Simulation summary

Formula, Space group, Case, Theory, Remark, Result, measured
ScNiIrSi₂, I4̄m2, -, DFT-r2SCAN, -, bare plasma frequency ωpl 3.51 eV; RMS Fermi velocity 3.99 ×10⁵ m/s; ρ0λ product 18.4 ×10⁻¹⁶ Ω m²; plasma frequency along the direction where it is lowest 3.00 eV; highest plasma frequency ωp in any direction 4.36 eV; product of resistivity and electron mean free path along the most favourable axis 13.4 ×10⁻¹⁶ Ω m², -
spinel MgSc2Se4, Fd-3m, interstitial H, DFT-HSE06, -, (+1/-1) charge transition level above the VBM 1.61 eV; (+1/-1) charge transition level below the CBM 0.42 eV, -
La₄RuGe, C2/c, -, DFT-r2SCAN, -, magnetization M 0.08 μ_B/atom, -
Bi₅FeTi₃O₁₅, Cm, -, r2SCAN+U, -, "∂Eg/∂p -34.2 meV/GPa; theoretical change in band gap per unit volumetric strain 2.62 eV; theoretical dE_g^dir/d ln V 0.80 eV; relative change in magnetic moment per unit volumetric strain, (dM/M)/(dV/V) 0.13; B 76.7 GPa", -
"rock-salt LiI(100) deposited on tetragonal MgSiAs₂(001), fit 2", -, -, r2SCAN+rVV10, -, work per unit area to separate the interface into two free surfaces 0.302 J/m^2; minimum interfacial distance 2.66 Å; interface dipole potential -1.46 eV, -
Zr2CoPd, C2/m, -, DFT-r2SCAN, -, shortest Zr–Co bond length 2.62 Å; shortest Zr–Pd bond length 2.81 Å, -
TiNb₂Ge, Cmcm, -, DFT-r2SCAN, -, bulk modulus B 165 GPa, -
SnSe, P2₁/m, at 1.5 GPa, DFT (LDA), -, theoretical band gap Eg 0.00 eV, "SnSe (orthorhombic GeSe-type, Pnma) at ambient pressure: band gap = 0.92 eV"
BaSr₂MnBr₈, P2/m, -, DFT-HSE06, -, theoretical band gap Eg 4.74 eV, -
Mg₂HfO₄, Fd3̄m, absolute temperature 600 K, DFT-r2SCAN, -, cubic-to-harmonic force ratio in percent at classical thermal displacements 22; percentage share of four-phonon interactions in the scattering of heat-conducting phonons 7; percentage contribution of tunneling to thermal conductivity 10, -
NaTlSe₂, R3̄m, -, PET-OMat-S (machine-learned potential), without LO-TO splitting, highest Γ-point phonon frequency 150 1/cm, -
salesite (Cu(IO₃)(OH)), -, absolute temperature 300 K, r2SCAN+rVV10, -, upper cut-off frequency enclosing 50% of the integrated spectral thermal conductivity κ(ω) 55 1/cm; upper cut-off frequency enclosing 90% of the integrated spectral thermal conductivity κ(ω) 158 1/cm, -